LiZnP (F-43m), -1.5% uniaxial strain along [001] by GGA-PBEsol → lowest optical phonon at the zone centre (negative if imaginary) 238.1 cm⁻¹, lattice thermal conductivity across the c axis at 300 K 10.20 W/(m K)
Cd2Cl6InK (Fm-3m, cubic) by HSE06 hybrid DFT → calculated least direct gap 3.29 eV
MgNiS4 (P21/c, monoclinic) by r2SCAN meta-GGA → largest atomic moment 1.35 μB, magnetisation 0.00 T, lead of parallel spins over the best other order -77 meV per magnetic atom
hexagonal zinc telluride (P63mc, hexagonal) by r2SCAN with spin-orbit coupling → share of the conduction edge's spins on one axis in r2SCAN 50 %, valley splitting of the valence edge in r2SCAN 0.000 meV
CdZnTe2 (I-42d) by r2SCAN+rVV10 → formation energy -0.5 eV/atom
antifluorite sodium selenide, +3% biaxial strain in the (001) plane by PBE+D3(BJ) → volume 27 Å³/atom [experimental value: unstrained Na2Se (Fm-3m): volume 26.31 Å³/atom (diffraction)]
Ni6PdPt (P-6m2, hexagonal) by GGA-PBE → formation energy 0.0 eV/atom
RbKMnAl4O9 (C2/m) by r2SCAN+U → volume 12 Å³/atom
LiP4 (C2/m), temperature: 300 by Boltzmann equation in PET-MAD, on a structure that the potential relaxed and DFT didn't → mean lattice thermal conductivity at 300 K by the Boltzmann equation in a learned potential 8.93 W/(m K), lattice thermal conductivity in its best direction at 300 K by the Boltzmann equation in a learned potential 19.50 W/(m K), lattice thermal conductivity in its worst direction at 300 K by the Boltzmann equation in a learned potential 2.25 W/(m K), ratio of the best direction's lattice thermal conductivity to the worst's at 300 K by the Boltzmann equation in a learned potential 8.65, mean lattice thermal conductivity with one isotope of each element at 300 K by the Boltzmann equation in a learned potential 8.97 W/(m K), mean width of the phonons, as a share of their frequency, at 300 K by the Boltzmann equation in a learned potential 1.9 %
antiperovskite CMgNi3, -1% biaxial strain in the (001) plane by DFT-LDA → volume 10 Å³/atom
ordered Ta0.4Nb0.6 (R-3m, rhombohedral), on the lattice of Ta2Mo3 by PBE+rVV10L → density of states within about 0.2 eV of the Fermi level 1.201 states/eV per atom
AgGaTe2 (silver gallium telluride) (I-42d, tetragonal) by GGA-PBEsol → elastic constant C33 62.12 GPa, elastic constant C44 24.34 GPa, Poisson's ratio (Hill average) 0.336, longitudinal speed of sound in a polycrystal 3.490 km/s, transverse speed of sound in a polycrystal 1.736 km/s, elastic Debye temperature 187.0 K [experimental value: longitudinal speed of sound 2.99 km/s, Debye temperature 212 K (chalcopyrite)]
rock-salt AgCl (Fm-3m) by r2SCAN meta-GGA (remark: doubtful: it includes the strain energy of another functional's geometry) → formation energy -0.6 eV/atom [experimental value: formation enthalpy -127.07 kJ/mol, or -0.65849 eV/atom (cerargyrite, 298 K)]
Li4NbO5Rb (P-1, triclinic) by r2SCAN meta-GGA → density 3.89 g/cm³, cohesive energy 4.93 eV/atom
C4MoTaW2 (Pmm2, orthorhombic) by r2SCAN meta-GGA → lowest optical phonon at the zone centre (negative if imaginary) 150.9 cm⁻¹
ZrW2 (Fd-3m), +0.5% biaxial strain in the (110) plane by rev-vdW-DF2 → density of states within about 0.2 eV of the Fermi level 0.467 states/eV per atom
TeTi3 (Pm-3n, cubic) by r2SCAN meta-GGA → formation energy -0.4 eV/atom
BiH3 (Pm-3m, cubic) by DFT-LDA → formation energy 0.3 eV/atom
MnAsO4 (manganese(III) arsenate) (P-1, triclinic), element: Mg by r2SCAN+U → calculated band gap once filled with Mg 2.16 eV
quartz-type gallium phosphate by r2SCAN meta-GGA (remark: without LO-TO splitting) → highest zone-center phonon 1188 cm-1
half-Heusler CoMnSb(1 1 0) slab, 4.1 Å film by GGA-PBE → work function 4.4 eV
NbOBr2 (niobium oxide dibromide) (C2, monoclinic), gap: HSE06, wavelength: 589, thickness: 500 by r2SCAN with independent particles and HSE06's gap, at 589 nm → refractive index at 589 nm 2.61, birefringence at 589 nm 0.650
tetragonal LiO2Y by GGA-PBE → calculated band gap 4.2 eV
AlNbNiRu (P4mm, tetragonal) by GGA-PBEsol → bulk modulus 204 GPa
NbW (Pm-3m, cubic) by GGA-PBEsol → resistivity at 300 K 4 μΩ cm
LiFeO2 (lithium iron(III) oxide) (P43212, tetragonal) by r2SCAN+U → largest altermagnetic splitting 0.18 eV, lead of the best altermagnetic order over the best other 57.9 meV per magnetic atom
CuZrN2 (P63/mmc) by r2SCAN meta-GGA → density 5.50 g/cm³, energy above competing phases 385 meV/atom, cohesive energy 5.46 eV/atom, states at Fermi level 0.46 per eV per atom
BeLiSb (P4/nmm, tetragonal) by GGA-PBEsol → bulk modulus 43 GPa
C4HfNb2Ta (I-4m2, tetragonal) by PET-OMAD-S (machine-learned potential) (remark: without LO-TO splitting) → highest zone-center phonon 641 cm-1
LiAl3 (P63/mmc) by GGA-PBEsol → magnetic moment 0.0 μB/atom
SbZr (Fm-3m, cubic) by GGA-PBEsol → bulk modulus 100 GPa
CCl4I (I4/mmm, tetragonal) by r2SCAN+D4 → field gradient Vzz at Cl 41.30 10²¹ V/m², asymmetry η of the gradient at Cl 0.01, quadrupole resonance frequency of ³⁵Cl 40.79 MHz, quadrupole coupling of ³⁵Cl 81.58 MHz